## MgSnZn₄O₆ (P3)
DD-RSH-CAM results
calculated bandgap: 3.3 eV

## rock-salt CaO (Fm-3m)
B3LYP results
calculated bandgap: 5.6 eV
lab value: band gap = 7.0 eV

## NaYIn₂Br₆ (R3)
HSE06 hybrid DFT results
calculated bandgap: 4.3 eV

## TaWO₅ (C2/c)
r2SCAN+U results
calculated bandgap: 1.7 eV